Simulation summary

Task: estimate the r2SCAN+SOC result for rock-salt YSe in Fm-3m, #225 (+1.2% biaxial strain in the (001) plane).
Answer: average volume per atom 24.4 A^3/atom
In experiments on unstrained YSe (Fm-3m), the volume is 23.19 Å³/atom (diffraction).

Task: estimate the GGA-PBEsol result for TaWN2 in Imm2, #44.
Answer: density of states within about 0.2 eV of the Fermi energy 0.366 states/eV per atom

Q: What does r2SCAN meta-GGA give for Sc2Al in I4/mcm?
A: The density is 2.85 g/cm^3, the energy relative to competing phases is 117 meV/atom, the atomization energy per atom is 4.14 eV/atom and the density of states at the Fermi level is 1.01 per eV per atom.

Task: estimate the r2SCAN meta-GGA result for YHf2TaO8 in P2/c, #13.
Answer: me* 2.23 m0

Task: estimate the r2SCAN+rVV10 result for Ti2InN in P63/mmc.
Answer: width of the energy window where the principal components of Re ε differ in sign 0.00 eV, CIE 1976 a,b chroma 5, L* 78, a* value -3, yellowness (b*) 4 and smallest eigenvalue of the plasma frequency tensor 3.39 eV

Task: estimate the r2SCAN meta-GGA result for Cd2Ge3O8 in C2/m, #12.
Answer: largest principal effective mass of holes 32.44 m0, splitting between the top two valence bands at the VBM 0.37 eV, minimum CB to CB+1 separation ΔE_min around the CBM 3.83 eV, minimum VB1–VB2 splitting over states near the VBM 0.25 eV, absolute CBM offset between spin channels 0.00 eV and magnitude of the exchange splitting of the valence band edge 0.00 eV

Q: What does HSE06 hybrid DFT give for Ba(OH)2·2H2O in Pm, #6?
A: The calculated smallest direct band-gap energy Eg,dir is 6.47 eV.

Q: What does r2SCAN meta-GGA give for Fe2CrSe4 in P-1, #2?
A: The highest magnetic moment on any atom is 3.42 μB, the Js is 0.00 T and the ferromagnetic stabilization energy relative to the lowest competing magnetic order is -67 meV per magnetic atom.

Q: What does DFT-LDA give for Pb2MgS3 in P-3m1, #164?
A: The elastic stiffness constant C33 is 111.1 GPa, the elastic stiffness constant C44 is 49.63 GPa, the Poisson's ratio (Voigt–Reuss–Hill average) is 0.288, the polycrystalline P-wave velocity is 4.183 km s⁻¹, the polycrystalline transverse sound velocity is 2.284 km s⁻¹ and the θD from elastic constants is 269.6 K.

Task: estimate the GGA-PBEsol result for CsK2P in Fm-3m, #225 (remark: doubtful).
Answer: average ε∞ 7.071 and n_avg (long-wavelength limit, mean over directions) 2.659

Task: estimate the r2SCAN meta-GGA result for NbRuN in P4/nmm.
Answer: ρ0λ along c 43.65 10⁻¹⁶ Ω m²

Task: estimate the PET-OMAD-S (machine-learned potential) result for rock-salt ZrC.
Answer: GH 141.1 GPa, Hill Young's modulus EH 351.3 GPa, elastic stiffness constant C11 493.0 GPa, elastic stiffness constant C12 97.92 GPa, elastic stiffness constant C44 112.3 GPa and Poisson's ratio (Voigt–Reuss–Hill average) 0.245
In the lab, ZrC (Fm-3m) shows a shear modulus of 172 GPa (single crystal, 298 K, carbon-deficient, C/Zr 0.89-0.94), a Young's modulus of 410 GPa (cubic), a C11 of 472 GPa (cubic, single crystal, 298 K), a C12 of 98.7 GPa (single crystal, 298 K, carbon-deficient, ZrC0.89 to ZrC0.94), a C44 of 159.3 GPa (rock salt, single crystal) and a Poisson's ratio of 0.2.